The (110) surface of Fe6CoPt2 (space group I4/mmm) was studied in r2SCAN meta-GGA, where its surface energy σ equals 2.23 J m-2.
Sc$_{5}$TiIn$_{6}$ (space group Immm, orthorhombic) was studied in r2SCAN meta-GGA, where its shear elastic modulus equals 46.2 GPa, its Young's modulus of elasticity equals 115 GPa, its lateral contraction ratio ν equals 0.24, its theoretical density equals 6.11 g/cm3, its bulk modulus equals 74.6 GPa and its universal anisotropy factor A$_{U}$ equals 0.44.
a film of NiAl(110) on Ti-terminated Ti$_{2}$SC(0001) (211 MAX type) was studied in r²SCAN+rVV10, where its separation work equals 3.98 J m-2, its adhesion energy W$_{ad}$ (capped at twice the metal's surface energy) equals 3.98 J m-2, its contact angle equals 7 deg and its equilibrium interfacial distance d$_{0}$ equals 2.31 Å.
Within r²SCAN+rVV10, NH$_{4}$MgBr$_{3}$ (space group P6$_{3}$, hexagonal) is found to have a formation energy from the elements of -0.96 eV atom⁻¹.
Within r2SCAN meta-GGA, NaDy(SO$_{4}$)$_{2}$·H$_{2}$O (space group P3$_{1}$21, trigonal) (remark: signs depend on the cell's orientation) is found to have a second-harmonic generation coefficient d11 of 0.01 pm/V.
Within r2SCAN meta-GGA, ScSnF$_{7}$ (space group P2$_{1}$/c, monoclinic) is found to have an electron band mass of 1.30 mₑ.
GdAlO$_{3}$ (space group Imma, orthorhombic) was studied in r2SCAN meta-GGA, where its magnitude of the Al quadrupole coupling constant equals 0.973 MHz and its position of the highest-frequency peak in the aluminum NQR spectrum equals 0.281 MHz.
tetragonal CsAuBr3 perovskite (space group I4/mmm) (at 300 K) was studied in r²SCAN+rVV10, where its upper cut-off frequency enclosing 50% of the integrated spectral thermal conductivity κ(ω) equals 25 cm⁻¹ and its upper cut-off frequency enclosing 90% of the integrated spectral thermal conductivity κ(ω) equals 147 cm⁻¹.
Within r2SCAN meta-GGA, a defect pair of a Ga dopant on a Hf site and a Ti dopant on a Hf site in ordered Hf$_{0.5}$Zr$_{0.5}$O$_{2}$ (space group Pc, monoclinic) (ordered alloy) (remark: the host may rearrange around Ga_Hf–Ti_Hf(+1)) is found to have an E(+/0) - E$_{VBM}$ of -0.06 eV.
Ba3MgNb2O9 (space group P-3m1) was studied in r2SCAN meta-GGA, where its rate of change of the band gap with pressure equals 8.7 meV/GPa, its calculated V(dE_g/dV) equals -1.24 eV, its calculated derivative of the smallest direct gap with respect to ln V equals -1.96 eV and its bulk modulus equals 142 GPa.
TiSiTe$_{3}$ (space group R-3, rhombohedral) was studied in HSE06 hybrid DFT, where its largest unsigned sphere-projected magnetic moment among titanium sites equals 0.89 Bohr magnetons.
CoAsTe (space group Pbca, orthorhombic) was studied in r2SCAN meta-GGA, where its electron effective mass for density of states calculations equals 1.5 mₑ, its effective density of states at the conduction band edge at 300 K equals 4.6e+19 per cm³, its ΔE to next CB equals 0.02 eV, its effective mass of a hole (m*$_{h}$) equals 0.58 mₑ, its hole DOS effective mass equals 1.7 mₑ and its effective valence band density of states (300 K) equals 5.5e+19 per cm³.
Within r2SCAN meta-GGA, SnF$_{4}$ (space group I4$_{1}$/a, tetragonal) (temp. 300 K) is found to have a 50% thermal conductivity accumulation frequency at 100 nm grain size of 61 cm⁻¹ and a 90% thermal conductivity accumulation frequency at 100 nm grain size of 206 cm⁻¹.
Within r²SCAN0, ordered Cs$_{1.5}$Rb$_{0.5}$Se (space group P-4m2, tetragonal) is found to have a calculated VBM–CBM gap of 3.36 eV.
Antisite As on the In sublattice in Li$_{4}$InAsO$_{6}$ (space group C2, monoclinic) (under the most favorable growth conditions for the defect) was studied in r²SCAN with HSE06 band edges (remark: further charges may be stable), where its formation energy at the VBM for charge state +2 equals -3.52 eV and its formation energy at the VBM for charge state 0 equals 2.58 eV.
When Sr (Fm-3m) is measured, the volume is 56.32 Å³/atom (diffraction). Within r2SCAN meta-GGA, hcp Sr (space group P63/mmc) is found to have a cell volume per atom of 57.1 A^3/atom.
Within r²SCAN with spin–orbit coupling, electrons in Sr6Si2NF (space group Fm-3m) (remark: The undoped crystal's own electrons and holes change the coefficient by 10 μV/K or more up to 10¹⁹ per cm³ at 600 K and up to 10¹⁹ at 900 K, and the second set's often at heavier doping and lower temperature too. Those values, of which some even have their sign reversed, hang on the gap, and on giving electrons and holes the same relaxation time. r2SCAN usually makes a gap too narrow. HSE06 gives these bands a gap of 0.38 eV) is found to have a highest power factor normalised by the relaxation time at 900 K with a Seebeck coefficient of magnitude no less than 100 microvolts per K of 20 ×10¹⁰ W/(m K² s).
Within r²SCAN with spin–orbit coupling, Ta$_{2}$MnSi$_{3}$ (space group P6$_{3}$/mmc, hexagonal) is found to have an anisotropy constant K of -0.73 MJ/m³, an E$_{MCA}$ of -0.36 meV per magnetic atom and a spin magnetisation of 0.15 T.
Within r2SCAN meta-GGA, TiCoAl$_{5}$ (space group P4/mmm, tetragonal) (remark: metallic, and in good metals electrons carry most of the heat) is found to have an electron thermal conductivity k$_{e}$ at 300 K (WF law) of 66 W/(m·K), a K/G of 1.45, a compressional wave velocity of 7.90 km/s, a transverse speed of sound of 4.74 km/s, an average elastic wave velocity v$_{m}$ of 5.24 km/s, a Debye temp. of 632 K and a minimum lattice contribution to the thermal conductivity of 1.6 W/(m·K).
ScIrPtSn (space group F-43m, cubic) was studied in r2SCAN meta-GGA, where its L* value equals 69, its CIELAB a* (+ red, − green) equals 1, its CIELAB b* (+ yellow, − blue) equals 3 and its C*$_{ab}$ equals 3.
As_Ge at the GeO$_{2}$/Ge(001) heterointerface (1.55×10¹⁴/cm²) was studied in HSE06 hybrid DFT (remark: a nearly equal site gives another shift; an idealized interface; this method failed its lab check), where its energy change on moving the impurity from bulk germanium to the interface equals -0.07 eV.
Within r2SCAN meta-GGA, a Li dopant on a Ga site in amorphous gallium-oxygen (40 at.% Ga and 60 at.% O) (average over sites, Fermi level at the valence band maximum, μ_Li from bcc Li and μ_Ga from alpha-Ga) (remark: the same calculation in HSE06 failed its lab check; a learned potential made the glass) is found to have a defect formation energy E$_{f}$ in the 0 charge state of 3.28 eV, a defect formation energy E$_{f}$ in the -1 charge state of 4.05 eV and a defect formation energy E$_{f}$ in the -2 charge state of 4.66 eV.
Mg$_{2}$PdPt (space group I4/mmm, tetragonal) was studied in r2SCAN meta-GGA, where its interband part of Im ε(ω) at a photon energy of 0.5 eV equals 41, its interband part of Im ε(ω) at a photon energy of 0.75 eV equals 37, its interband part of Im ε(ω) at a photon energy of 1 eV equals 30, its interband part of Im ε(ω) at a photon energy of 1.25 eV equals 22, its interband part of Im ε(ω) at a photon energy of 1.5 eV equals 16 and its interband part of Im ε(ω) at a photon energy of 2 eV equals 12.
Zr$_{2}$O(AsO$_{4}$)$_{2}$ (space group C2/m, monoclinic) (temp. 600 K) was studied in r2SCAN meta-GGA, where its phononic part of the thermal conductivity for heat flow along the crystallographic a axis equals 1.5 W/(m·K), its lattice thermal conductivity along the b axis equals 2.6 W/(m·K) and its κ$_{ph}$ ∥ c equals 1.8 W/(m·K).
H at an interstitial site in ordered CdTe$_{0.75}$S$_{0.25}$ (space group Pmm2, orthorhombic) was studied in r²SCAN+rVV10 with HSE06 band edges, where its E(+/-) - E$_{VBM}$ equals 1.11 eV and its E$_{CBM}$ - E(+/-) equals 0.24 eV.
Within r2SCAN meta-GGA, NbMoCr2C2 (space group P4mm) is found to have a cell volume per atom of 11.2 A^3/atom.
ScNi$_{4}$P$_{3}$ (space group P4/mmm, tetragonal) was studied in r2SCAN meta-GGA, where its minimum plasma energy ħω_p over all directions equals 4.65 eV, its largest principal value of the plasma frequency tensor equals 5.01 eV, its ħω_p,a equals 5.01 eV, its intraband plasma frequency for b-axis polarisation equals 5.01 eV, its unscreened plasma frequency along c equals 4.65 eV and its root-mean-square Fermi speed ⟨v_F²⟩^(1/2) equals 4.55 10⁵ m/s.
As measured, AgAsS2 (C2/c) has a refractive index of 3.27 (smithite, at 589 nm, uncertainty 0.09, strongly birefringent). smithite (AgAsS2) (space group C2/c) was studied in r²SCAN shifted to the HSE06 gap, where its refractive index at 589 nm normal to the ab plane equals 3.10, its refractive index for 589 nm light polarised parallel to the b-axis equals 3.18 and its refractive index n$_{a}$ at 589 nm equals 3.32.
Within r²SCAN+U, A-site-ordered perovskite YCu$_{3}$Mn$_{4}$O$_{12}$ is found to have an interband part of Im ε(ω) at a photon energy of 3 eV of 5.6 and an interband part of Im ε(ω) at a photon energy of 5 eV of 5.2.
Pr2Co2Al (space group C2/c) was studied in r2SCAN meta-GGA, where its elastic stiffness C44 equals 23.4 GPa, its elastic stiffness C55 equals 26.7 GPa, its elastic stiffness C66 equals 26.6 GPa, its elastic stiffness C15 equals -6.8 GPa, its elastic stiffness C25 equals -5.1 GPa and its elastic stiffness C35 equals -3.2 GPa.
PdCr2Se4 (space group Fd-3m) was studied in r2SCAN meta-GGA, where its σ$_{abs}$/V for a small spherical nanoparticle in water at λ = 400–700 nm equals 13 μm²/μm³ and its σ$_{abs}$/V for a small spherical nanoparticle in water at λ = 700–1350 nm equals 13 μm²/μm³.
Within GGA-PBEsol, the (010) surface of FeCo5 (space group Cmmm) (5.3 Å film) is found to have a D(E) averaged from about 0.2 eV below to about 0.2 eV above E$_{F}$ of 1.430 states/eV per atom, a near-E$_{F}$ spin polarization of -76.97 % and a maximum site-projected spin moment of 2.461 Bohr magnetons.